Calculated properties

Within HSE, VRb3SeTe3 (#160) is found to have a ΔEf of -0.92 eV atom⁻¹.
Within r2SCAN+rVV10, Bi2Li2TeSe3 (#166) (remark: with spin-orbit coupling) is found to have a ΔE vs. competing phases of 44 meV/atom.
Within HSE, IrB (#187) is found to have a DOS near EF (about ±0.2 eV) of 0.288 states/eV per atom and a Fermi velocity averaged over the Fermi surface of 5.217 10⁵ m/s.
Within r2SCAN+rVV10, SnLaCsSe3 (#11) is found to have a m*_DOS (electrons) of 0.84 m₀, a NC (300 K) of 1.9e+19 cm^-3, a gap to the next-higher conduction band of 0.80 eV, a hole effective mass mp* of 1.2 m₀, a mdh* of 4.3 m₀ and an effective density of states in the valence band at room temperature of 2.2e+20 cm^-3.
Ta4SiSb2 (#140) was studied in r²SCAN, where its number of 5d electrons per tantalum atom in filled states equals 4.2, its occupied Ta 5d band centre relative to EF equals -2.87 eV, its number of 3p electrons per silicon atom in filled states equals 2.8, its occupied Si 3p band centre relative to EF equals -5.16 eV, its number of 5s electrons per antimony atom in filled states equals 1.5 and its occupied Sb 5s band centre relative to EF equals -10.49 eV.
Within r²SCAN, the neutral P_In defect (site 2 of 3) in AlInPSb (#25) (calculated in a cell of 24 atoms) is found to have a computed occupied-unoccupied gap of 0.101 eV.
BiPtZr6 (#200) was studied in r²SCAN, where its electronic DOS at the Fermi energy equals 0.56 per eV per atom.
In the lab, NiTe2 (P-3m1) shows a volume of 22.94 Å³/atom (diffraction). 1T-NiTe2 (P-3m1) was studied in r²SCAN, where its average volume per atom equals 23.4 Å^3/atom.
Ga2ZnMg (#62) was studied in r²SCAN, where its mean net atomic charge of Mg from Bader analysis equals 1.56 e, its mean net atomic charge of Zn from Bader analysis equals -0.31 e and its mean net atomic charge of Ga from Bader analysis equals -0.63 e.
Measurements on TiTe2 (P-3m1) find a formation enthalpy of -50.9 kcal/mol, or -0.736 eV/atom. Within GGA-PBE, CdI2-type TiTe2 is found to have a ΔEf of -0.70 eV atom⁻¹.
Within r²SCAN, LiCdAlS3 (Cm) is found to have a hole eff. mass (directional harmonic avg.) of 1.169 m₀.
Within r²SCAN, MnZn2S3 (#9) is found to have a C11 of 118 GPa, a C12 of 54.9 GPa, a C13 of 45.4 GPa, a C22 of 118 GPa, a C23 of 45.3 GPa and a C33 of 123 GPa.